Computed values

monoclinic ordered GeSe1.5S0.5 (Cm) / r²SCAN + SOC / undoped thermopower S at 900 K with relaxation time inversely proportional to the DOS: -780 μV K⁻¹
monoclinic Ba1 Mg3 Sn3 (P21/m) / r2SCAN meta-GGA / dNN(Mg–Sn): 2.83 angstrom / dNN(Ba–Sn): 3.57 angstrom
CoPt4 (I4/m) / r2SCAN meta-GGA / Pt–Pt nearest-neighbor distance: 2.72 angstrom / dNN(Co–Pt): 2.73 angstrom
monoclinic Ag2 B1 Ga1 Se2 Te2 (C2) / PET-OMAD-S+D3(BJ) (machine-learned potential) / cell volume per atom: 23 Å³ per atom
Sc4AlC2Bi (P-6m2) / r2SCAN meta-GGA / reflectance at 450 nm: 40 % / reflectance at 550 nm: 48 % / reflectance at 633 nm: 49 % / reflectance at 650 nm: 50 %
ScCuPtSn (F-43m) / r2SCAN meta-GGA / theoretical density: 10.33 g/cm3 / average distance from each atom to its closest neighbor: 2.804 angstrom / length of lattice vector a: 6.476 angstrom / mean Cu-site bond distance (CN = 12): 2.949 angstrom
monoclinic C10H10Cl4N2Pt (C2/m), at 1 GPa / r²SCAN+D3(BJ) / theoretical lowest direct band-gap energy E_dir: 1.059 eV
a-Ge24Se54Te22 / r²SCAN+rVV10 (remark: a learned potential made the glass) / mean Born effective charge (BEC) on germanium atoms: 2.37 e / mean Born effective charge (BEC) on selenium atoms: -1.18 e / mean Born effective charge (BEC) on tellurium atoms: 0.31 e
tetragonal lithium thiogallate (I-42d) / PET-MAD-S 1.6 (machine-learned potential) / frequency of the lowest Γ-point optical mode (negative values denote imaginary frequencies): 120.2 cm⁻¹
orthorhombic Fe3 Ni2 Pt1 (Pmma) / rev-vdW-DF2 / net spin moment: 1.6 μB per atom
Ca3Rh2In2 (Pbcm) / r2SCAN meta-GGA / main component Vzz of the EFG tensor at Rh: -7.64 ×10²¹ V/m² / rhodium electric field gradient (EFG) asymmetry parameter: 0.75
tetragonal Al1 Ca2 Ge3 Zn4 (P-4m2) / r2SCAN meta-GGA / theoretical VBM–CBM gap: 0.0 eV
triclinic Cs1 K1 S1 Sb2 Se3 (P1), -1.5% biaxial strain in the (001) plane / r2SCAN meta-GGA / longest center-to-vertex distance in the Cs coordination polyhedron: 3.707 angstrom / (001) out-of-plane strain: 0.646 %
BeHgZn2S4 (R3m), -0.75% uniaxial strain along [1-100] / GGA-PBEsol / frequency of the lowest Γ-point optical mode (negative values denote imaginary frequencies): 28.78 cm⁻¹
Pb2Cd3S4Se (R3m) / HSE06 hybrid DFT / theoretical VBM–CBM gap: 1.5 eV
hexagonal thulium(10-11) on top of cubic boron nitride (110) / r²SCAN+rVV10 with HSE06 band edges (remark: this method failed a lab check: a barrier's change between two metals on one substrate; 4f levels left out) / φBn: 2.64 eV / φBp: 3.15 eV
CaCrP2O7 (P-1), at 300 K / r²SCAN+U / median mean free path of heat carriers: 16 nm / κ-weighted median phonon speed: 3.2 km s⁻¹ / median lifetime of heat-carrying phonons: 4.5 ps
cubic Cd1 Ni1 (Fd-3m) / r2SCAN meta-GGA / modulus of rigidity: 42 GPa / Young's modulus E: 110 GPa
monoclinic C1 Gd1 I1 (C2/m) / r²SCAN+rVV10 / main component Vzz of the EFG tensor at Gd: -12.1 ×10²¹ V/m² / gadolinium electric field gradient (EFG) asymmetry parameter: 0.34 / Gd quadrupolar coupling constant CQ (absolute value): 372 MHz / highest nuclear quadrupole resonance frequency of gadolinium: 189 MHz / main component Vzz of the EFG tensor at C: -5.06 ×10²¹ V/m² / carbon electric field gradient (EFG) asymmetry parameter: 0.18
tetragonal Br1 Cl3 Cs1 Mg1 Rb1 (I4mm) / r2SCAN meta-GGA / one-third of the trace of the high-frequency dielectric tensor: 2.603 / isotropically averaged refractive index n(λ → ∞): 1.613 / double refraction (ne − no): -0.007
tetragonal Ba1 Ga3 In1 (I4mm) / r2SCAN meta-GGA / reflectance at 450 nm: 61 % / reflectance at 550 nm: 58 % / reflectance at 633 nm: 58 % / reflectance at 650 nm: 59 %
orthorhombic Ge3 Pd5 Pt1 (Amm2) / r2SCAN meta-GGA / transverse wave speed cT in a polycrystalline solid: 2.044 km s⁻¹ / Debye temperature derived from elastic moduli: 277.4 K
orthorhombic ordered Ba0.8Sr0.2O (Cmcm), wavelength: 248, thickness: 2000, diameter: 80, bias: 5, gap: HSE06, bands: semilocal / AMSET (on r²SCAN's bands) / electron mobility (μe) in the PD: 17.9 cm2/V·s / hole mobility in the photodiode: 6.8 cm2/V·s
rhombohedral terbium iron borate(10-11) slab (R32), 2 O termination above Fe, from the bulk band edges / r²SCAN+U (remark: 4f levels left out) / CBM depth below vacuum: 4.8 eV
farringtonite magnesium phosphate (P21/c) / a hybrid's calculation of manganese's light (HSE06 ΔSCF on r²SCAN+U's structure, scaled to measurement) / Mn²⁺ photoluminescence (PL) energy: 2.01 eV
orthorhombic Bi3 Ca1 Sr1 (Pnna) / r²SCAN+rVV10 / Fermi-level density of states g(EF) in the presence of SOC: 0.28 per eV per atom
tetragonal AlInP2(100) [zincblende (110)] on tetragonal InGaP2(100) [zincblende (110)] / r²SCAN+rVV10 with HSE06 band edges / VBO (AlInP2 − InGaP2): -0.288 eV / CBO (AlInP2 − InGaP2): 0.118 eV
orthorhombic titanium(III) oxychloride (Pmmn), at 600 K / r²SCAN+U+rVV10 / median velocity of phonons carrying heat along the worst-conducting direction: 1.9 km s⁻¹ / median phonon scattering time for heat-carrying modes in the direction of poorest heat conduction: 24 ps
TaW2Ti4Nb2 (C2/m) / GGA-PBEsol / Debye temperature derived from elastic moduli: 307.2 K
tetragonal Al3 Cr4 Nb1 (P4/mmm) / GGA-PBEsol / bulk modulus K: 144 GPa
orthorhombic Bi1 In1 Mg2 N4 (Pmn21) / Boltzmann equation in the hybrid HSE06 / ratio of coherences' conductivity κC to total lattice thermal conductivity at room temperature (Boltzmann equation, HSE06): 0.26 % / ratio of maximum to minimum directional lattice thermal conductivity at room temperature from the Boltzmann transport equation with HSE06: 1.69 / lattice thermal conductivity along the least conductive direction at room temperature (BTE, HSE06): 34.75 W m-1 K-1 / mean frequency-normalised phonon linewidth at room temperature from HSE06 Boltzmann transport: 0.42 % / average κL at room temperature (HSE06, BTE): 44.94 W m-1 K-1 / HSE06 mean lattice thermal conductivity κ_lat at room temperature including boundary scattering in 20 nm grains: 5.87 W m-1 K-1
clinocervantite (antimony tetroxide), valence-band holes / HSE06 + SOC / S at carrier concentration 1e+18 cm⁻³ and T = 600 K: 713 μV K⁻¹ / S at carrier concentration 1e+19 cm⁻³ and T = 600 K: 515 μV K⁻¹ / S at carrier concentration 1e+20 cm⁻³ and T = 600 K: 318 μV K⁻¹ / S at carrier concentration 1e+21 cm⁻³ and T = 600 K: 137 μV K⁻¹